formula; symmetry; case; functional; remark; result; experiment
LaCdPO; R-3m; -; HSE06; -; computed band gap Eg 2.09 eV; -
AuMg6Sb2; P63/mcm; -; r2SCAN; -; "α_sol (flat surface) 16 %; plasmonic quality factor −ε1/ε2 at 300 nm 1.77; R(300 nm) 70 %; T_vis (daylight, 10 nm thick film) 22 %; variation of reflectance R with polarisation at 300 nm 20 points; principal plasma energy ratio ħω_p,mid/ħω_p,max 0.67"; -
ScGaAl2N4; P-42m; +1.2% biaxial strain in the (001) plane; MACE-MPA-0 (machine-learned potential); -; "strain energy Es 2.317 meV atom⁻¹; average in-plane stress (tensile positive) 2.600 GPa"; -
tantalum disilicide; I4/mmm; -; r2SCAN; -; mean atomic volume 14.5 Å^3/atom; TaSi2 (P6422): volume 14.47 Å³/atom (diffraction)
InAlTeO6; P312; temperature: 300, carriers: electrons, doping: 19; r2SCAN; -; "μe (AMSET, 300 K, second-best axis) 139 cm²/Vs; polar optical phonon (POP) fraction of intrinsic electron scattering at 300 K 96 %; inverse electron lifetime due to polar phonons in the impurity-free crystal at 300 K 40.7 per ps; μn from AMSET at 300 K and 10¹⁹ electrons/cm³ 117 cm²/Vs; electron conductivity σn at 300 K (10¹⁹ electrons/cm³, AMSET) 187 S/cm; maximum n-type thermoelectric figure of merit at 300 K for an assumed κL 0.09"; -
AlNS2Cl6; Imm2; -; HSE06+D3; -; "computed smallest direct gap 2.79 eV; density 1.75 g/cm^3; energy relative to competing phases 116 meV atom⁻¹"; -
In10SbP3As6; P1; -; B3LYP; doubtful: it includes the strain energy of another functional's geometry; formation energy referenced to the C2 phases of In5P2As3 and In5Sb2As3 7.651 meV atom⁻¹; -
Cd2LiBr2Cl3; P3m1; -; r²SCAN+D4; -; "lowest optical phonon frequency at Γ 17 cm-1; highest zone-centre phonon wavenumber with the longitudinal-optical (LO) correction 453 cm-1; smallest principal static dielectric constant 6.74"; -
NbGa3; I4/mmm; +1.5% biaxial strain in the (001) plane, other dimensions held; PBEsol; -; "density of electronic states g(E) within roughly 0.2 eV on either side of the Fermi level 0.164 states/eV per atom; average Fermi velocity 3.348 10⁵ m/s; direction-averaged Drude plasma frequency 2.222 eV; ωp ∥ c 2.315 eV; ρ × λ (directional average) 46.39 10⁻¹⁶ Ω m²; (ρλ)_ab 53.59 10⁻¹⁶ Ω m²"; -
yttrium orthoaluminate; R-3c; -; PBE; -; mean atomic volume 10.4 Å^3/atom; YAlO3 (P63/mmc): volume 12.34 Å³/atom (diffraction)
KCaSb; P4/nmm; -; PBE; -; "density 2.81 g/cm^3; energy relative to competing phases -70 meV atom⁻¹; cohesive energy of the solid 2.63 eV atom⁻¹"; -
Ga3Al; Pm-3m; -; r2SCAN; -; "density 5.71 g/cm^3; energy relative to competing phases 132 meV atom⁻¹; total DOS at the Fermi energy 0.45 per eV per atom"; -
CuBeS2; P-4m2; -; PBEsol; -; formation enthalpy -0.61 eV atom⁻¹; -
CdAgRbTe2; I-4m2; -; PBEsol; -; computed smallest direct gap 0.93 eV; -
potassium thiocyanate; Cm; -; r2SCAN; -; mean atomic volume 24.7 Å^3/atom; KSCN (Pbcm): volume 20.93 Å³/atom (diffraction)
LaPd; Fm-3m; -; r2SCAN; -; formation enthalpy -0.77 eV atom⁻¹; LaPd (Cmcm): formation enthalpy -150 kJ/mol (298 K, high temperature calorimetry)
SiSn; P3m1; -; PBEsol; -; bulk elastic modulus 62 GPa; -
elpasolite SmNaCs2Cl6; -; -; r²SCAN+rVV10; -; mean atomic volume 31.0 Å^3/atom; -
NbTe; Fm-3m; -; PBEsol; -; "density 8.19 g/cm^3; total DOS at the Fermi energy 1.48 per eV per atom"; -
delta-tantalum pentoxide; -; -; r2SCAN; -; formation enthalpy -2.81 eV atom⁻¹; Ta2O5 (phase not stated): formation enthalpy -489 kcal/mol (298 K)
SiGe; Pmma; -; HSE06; -; computed Eg^dir 1.202 eV; -
Au4ThRb; P6/mmm; -; PBEsol; -; ρ(300 K) 18.5 μΩ·cm; -
niobium; Im-3m; -; PET-OMAD-S (machine-learned potential); -; mean atomic volume 17.5 Å^3/atom; volume 18.56 Å³/atom (diffraction)
Ca3AsCl3; Pm-3m; -; LDA; -; "polycrystalline shear modulus in the Voigt-Reuss-Hill approximation 29.80 GPa; Hill-averaged Young's modulus 73.79 GPa; stiffness matrix element C11 114.6 GPa; stiffness matrix element C12 13.11 GPa; stiffness matrix element C44 20.56 GPa"; -
MgAlSiN3; Cc; -; r2SCAN; -; mean atomic volume 10.5 Å^3/atom; -
SrRaSi; Pnma; -; LAK; -; mean atomic volume 38.5 Å^3/atom; -
diselenium dibromide; P21/c; -; r²SCAN+D4; -; computed band gap Eg 1.88 eV; -
NiPaGe; Pnma; -; r2SCAN; -; "density 11.28 g/cm^3; energy relative to competing phases 22 meV atom⁻¹; cohesive energy of the solid 5.58 eV atom⁻¹; total DOS at the Fermi energy 0.54 per eV per atom"; -
K2CuGaP2; Pmmn; -; HSE06; -; computed smallest direct gap 0.79 eV; -
L12 SnPd3; -; -; PET-OMAD-S (machine-learned potential); without LO-TO splitting; top zone-centre optical mode 203 cm-1; -
ZnK4AsP; R3m; -; PBE+D3; -; formation enthalpy -0.47 eV atom⁻¹; -
RbAu(IO3)4; C2; -; r2SCAN; -; net spin moment 0.00 μ_B/atom; -